First-principles data

## aluminum thiophosphate (AlPS4) (I222, no. 23)
vdW-DF-C09 results
volume: 23.2 A^3/atom
experiment: AlPS4 (P222): volume 23.99 Å³/atom (diffraction)

## Ag2HgSiS4 (I-42m)
PET-OMat-S (machine-learned potential) results
volume: 23.0 A^3/atom